Computed values

* Cu10InSn (space group C2/m): r2SCAN+SOC formation energy from the elements 0.03 eV atom⁻¹
* WRe3Ir2Al4 (space group P4mm): r2SCAN formation energy from the elements -0.55 eV atom⁻¹
* BaAg2O2 (space group I41/amd): PBEsol formation energy from the elements -1.16 eV atom⁻¹
* orthorhombic BiSc$_{2}$Te$_{3}$Y$_{2}$ (space group Cmmm): LDA formation energy from the elements -1.22 eV atom⁻¹
* rhombohedral Bi$_{2}$Ge$_{3}$S$_{6}$ (space group R3m): r2SCAN (remark: doubtful: it includes the strain energy of another functional's geometry) formation energy from the elements -0.23 eV atom⁻¹
* tetragonal Ag$_{3}$AsSe$_{4}$ (space group I$\bar{4}$2m): r2SCAN+rVV10 formation energy from the elements -0.07 eV atom⁻¹
* Ba2Ca2PBiS (space group I4mm): rSCAN (remark: doubtful: it includes the strain energy of another functional's geometry) formation energy from the elements -1.47 eV atom⁻¹
* tetragonal ordered IrIn$_{0.5}$Ga$_{0.5}$ (space group P4/mmm): r2SCAN formation energy from the elements -0.31 eV atom⁻¹
* orthorhombic dimagnesium titanate (space group Imma): HSE06 formation energy from the elements -3.00 eV atom⁻¹ [expt.: Mg2TiO4 (alloy, Fd-3m): formation enthalpy = -2163 kJ/mol (298 K, quoted from thermochemical tables)]
* orthorhombic AlBGeO$_{5}$ (space group Pnnm): r2SCAN+U formation energy from the elements -2.59 eV atom⁻¹
* cubic Cs$_{3}$H$_{6}$Re (space group Fm$\bar{3}$m): r2SCAN formation energy from the elements -0.11 eV atom⁻¹
* orthorhombic barium diiodide: vdW-DF2 formation energy from the elements -1.93 eV atom⁻¹ [expt.: formation enthalpy = -602 kJ/mol (298 K)]
* rhombohedral Mg$_{9}$Y (space group R$\bar{3}$m): r2SCAN formation energy from the elements 0.03 eV atom⁻¹
* monoclinic Cu$_{2}$Ga$_{2}$SSe$_{3}$ (space group C2): HSE06 formation energy from the elements -0.66 eV atom⁻¹
* LiNbO3-type MgTiO3 (space group R3c): r2SCAN formation energy from the elements -3.22 eV atom⁻¹ [expt.: MgTiO3 (geikielite, R-3): formation enthalpy = -375.8 kcal/mol]
* tetragonal NiPtRhRu (space group I$\bar{4}$m2): r2SCAN formation energy from the elements 0.00 eV atom⁻¹
* orthorhombic strontium pentafluoroaluminate (space group P2$_{1}$2$_{1}$2$_{1}$): r2SCAN formation energy from the elements -4.05 eV atom⁻¹
* tetragonal Co$_{5}$Zn$_{4}$ (space group I4/mmm): r2SCAN formation energy from the elements 0.05 eV atom⁻¹
* PtAgCuAl (space group Pmmm): SCAN (remark: doubtful: it includes the strain energy of another functional's geometry) formation energy from the elements -0.46 eV atom⁻¹
* tetragonal dinickel germanide (space group P4/nmm): r2SCAN formation energy from the elements -0.26 eV atom⁻¹ [expt.: Ni2Ge (Pnma): formation enthalpy = -26.3 kcal/mol (298 K)]
* rhombohedral F$_{6}$GaLu (space group R$\bar{3}$): PBEsol formation energy from the elements -3.33 eV atom⁻¹
* monoclinic AsCsSe$_{3}$ (space group P2$_{1}$): r2SCAN+rVV10 formation energy from the elements -0.62 eV atom⁻¹
* monoclinic Cd$_{2}$Cs$_{2}$LaS$_{6}$Sc (space group C2/m), superlattice with a 1 + 1 repeat: LDA formation energy from the elements -1.51 eV atom⁻¹
* monoclinic CeNaP$_{2}$Se$_{6}$ (space group P2$_{1}$/c): PBE formation energy from the elements -0.76 eV atom⁻¹
* tetragonal EuO$_{6}$Ta$_{2}$ (space group P4/mmm): r2SCAN formation energy from the elements -3.26 eV atom⁻¹
* cubic BiNi$_{6}$O$_{8}$ (space group Fm$\bar{3}$m): r2SCAN formation energy from the elements -0.94 eV atom⁻¹
* tetragonal Ge$_{4}$Ni (space group P4/nbm): SevenNet-0 (machine-learned potential) formation energy from the elements -0.04 eV atom⁻¹
* La-Pr-Ni-Ru compound LaPrNi8Ru2 (space group Pmm2, orthorhombic): r2SCAN formation energy from the elements -0.10 eV atom⁻¹
* tetragonal Cr$_{8}$Fe (space group I4/mmm): r2SCAN formation energy from the elements 0.10 eV atom⁻¹
* Ca2AuGe3 (space group Fmmm): r2SCAN formation energy from the elements -0.67 eV atom⁻¹
* hexagonal CdPRb (space group P6$_{3}$/mmc): r2SCAN+rVV10 formation energy from the elements -0.45 eV atom⁻¹
* triclinic O$_{5}$PPbV (space group P$\bar{1}$): r2SCAN+U formation energy from the elements -2.34 eV atom⁻¹